{"compound": "ClNbS", "space_group": "R3m", "method": "r2SCAN+rVV10", "heat of formation [eV atom⁻¹]": -1.5}
{"compound": "FeP4", "space_group": "P21/c", "method": "GGA-PBE", "m*_e along the lightest axis [mₑ]": 0.52, "m*_e along the heaviest axis [mₑ]": 4.72, "electron effective mass for density of states calculations [mₑ]": 1.96, "energy separation to the next conduction band at the CBM [eV]": 0.76, "closest approach in energy of the next band to the lowest conduction band in the vicinity of the CBM [eV]": 0.27, "lowest hole effective mass in any crystal direction [mₑ]": 0.63}
{"compound": "LuO4Ta", "space_group": "I-4m2", "experiment": "LuO4Ta (M'-type fergusonite, P2/a, P2/c): electronic permittivity 4.18 (ceramic, 300 K, infrared reflectivity fit)", "method": "GGA-PBEsol", "average high-frequency dielectric constant": 4.466, "orientationally averaged refractive index in the long-wavelength limit": 2.113, "Δn (n_e − n_o)": -0.105}
{"compound": "tetragonal BaF4Sn", "system": "sheet, 2L", "method": "PBE+D3(BJ)", "energy of cleavage [J/m²]": 0.3}
{"compound": "Lu2PtCO2", "space_group": "Immm", "method": "r2SCAN+rVV10", "atomic volume [Å³ per atom]": 14}
{"compound": "MnO", "space_group": "Amm2", "experiment": "MnO (cubic, Fm-3m): density 5.37 g/cm³ (298 K)", "method": "r2SCAN+U", "density [g/cm³]": 4.54}
{"compound": "LaMoNaNiO6", "space_group": "R3", "method": "r2SCAN+U", "calculated direct band gap [eV]": 2.62}
{"compound": "ordered Al0.25In0.75P", "space_group": "P-43m", "system": "neutral P_In, supercell size: 32 atoms, reference: pure elements", "method": "SevenNet-l3i5+D3(BJ) (machine-learned potential)", "defect formation energy [eV]": 1.5}